Calculated properties

AlInO3 (space group R3c), -1.5% uniaxial strain along [11-20]; DFT-LDA (remark: without LO-TO splitting); maximum zone-center phonon frequency (no LO-TO splitting) 701 cm⁻¹
rock-salt niobium(IV) carbide, pressure: 6 GPa; GGA-PBEsol (remark: without LO-TO splitting); maximum zone-center phonon frequency (no LO-TO splitting) 562 cm⁻¹ [experimental value: NbC (Fm-3m) at ambient pressure: zone-centre TO phonon = 17 THz (zone-centre optical mode, TO and LO not distinguished)]
CdZnSe2 (space group R3m), on the lattice of MgZnSe2; GGA-PBE (remark: without LO-TO splitting); maximum zone-center phonon frequency (no LO-TO splitting) 217 cm⁻¹
NiAl (space group #166); PET-OMAD-S (machine-learned potential) (remark: without LO-TO splitting); maximum zone-center phonon frequency (no LO-TO splitting) 339 cm⁻¹
Ag7Li (space group #225); AM05 (remark: without LO-TO splitting); maximum zone-center phonon frequency (no LO-TO splitting) 302 cm⁻¹
Ga3InAs2Sb2 (space group #156); PET-MAD-S 1.6 (machine-learned potential) (remark: without LO-TO splitting); maximum zone-center phonon frequency (no LO-TO splitting) 252 cm⁻¹
cesium ditungstate (space group #164); r²SCAN (remark: without LO-TO splitting); maximum zone-center phonon frequency (no LO-TO splitting) 1004 cm⁻¹
CaZn2P2 (space group P-3m1); GGA-PBEsol (remark: without LO-TO splitting); maximum zone-center phonon frequency (no LO-TO splitting) 298 cm⁻¹
CsCl-type SbIn (space group Pm-3m); GGA-PBEsol (remark: without LO-TO splitting); maximum zone-center phonon frequency (no LO-TO splitting) 85 cm⁻¹ [experimental value: SbIn (zinc blende, F-43m): highest zone-centre phonon = 180 cm⁻¹ (Raman spectroscopy)]
defect chalcopyrite cadmium thiogallate, pressure: 3 GPa; GGA-PBEsol (remark: without LO-TO splitting); maximum zone-center phonon frequency (no LO-TO splitting) 383 cm⁻¹ [experimental value: CdGa2S4 (I-4) at ambient pressure: highest zone-centre phonon = 367 cm⁻¹ (infrared reflectivity)]
double perovskite barium magnesium tungstate, pressure: 2.5 GPa; GGA-PBEsol (remark: without LO-TO splitting); maximum zone-center phonon frequency (no LO-TO splitting) 820 cm⁻¹ [experimental value: Ba2MgWO6 (Fm-3m) at ambient pressure: highest zone-centre phonon = 812 cm⁻¹ (powder, Raman)]
InGaB2N4 (space group I-4); GGA-PBEsol (remark: without LO-TO splitting); maximum zone-center phonon frequency (no LO-TO splitting) 852 cm⁻¹
natroxalate (disodium oxalate); HSE (remark: without LO-TO splitting); maximum zone-center phonon frequency (no LO-TO splitting) 1704 cm⁻¹ [experimental value: highest zone-centre phonon = 1643 cm⁻¹ (Raman microprobe)]
HgCd2S2Se (space group #119); Stillinger-Weber (force field) (remark: without LO-TO splitting); maximum zone-center phonon frequency (no LO-TO splitting) 358 cm⁻¹
β-silver(I) iodide, pressure: 2 GPa; GFN1-xTB (tight binding) (remark: without LO-TO splitting); maximum zone-center phonon frequency (no LO-TO splitting) 158 cm⁻¹ [experimental value: AgI (P63mc): highest zone-centre phonon = 112 cm⁻¹ (nanostructure, Raman scattering)]
ordered Ga0.25Al0.75As (space group #156); GGA-PBEsol (remark: without LO-TO splitting); maximum zone-center phonon frequency (no LO-TO splitting) 373 cm⁻¹
NaAsSe2 (space group #15); r²SCAN (remark: without LO-TO splitting); maximum zone-center phonon frequency (no LO-TO splitting) 259 cm⁻¹
antifluorite beryllium carbide, +3% biaxial strain parallel to (001); GGA-PBEsol (remark: without LO-TO splitting); maximum zone-center phonon frequency (no LO-TO splitting) 722 cm⁻¹
LuZnSn (space group F-43m); DFT-LDA (remark: without LO-TO splitting); maximum zone-center phonon frequency (no LO-TO splitting) 187 cm⁻¹
NaCuAlS3 (space group Imm2); PBE+D4 (remark: doubtful; without LO-TO splitting); maximum zone-center phonon frequency (no LO-TO splitting) 408 cm⁻¹
magnesium germanium nitride (space group #166); PBE+D3(BJ) (remark: without LO-TO splitting); maximum zone-center phonon frequency (no LO-TO splitting) 667 cm⁻¹
cubic rhenium trioxide, pressure: 10 GPa; SevenNet-0 (machine-learned potential) (remark: without LO-TO splitting); maximum zone-center phonon frequency (no LO-TO splitting) 671 cm⁻¹
Li2CAs2 (space group #139); DFT-LDA (remark: without LO-TO splitting); maximum zone-center phonon frequency (no LO-TO splitting) 1066 cm⁻¹
CuSr2LiP2 (space group #59); r²SCAN (remark: without LO-TO splitting); maximum zone-center phonon frequency (no LO-TO splitting) 448 cm⁻¹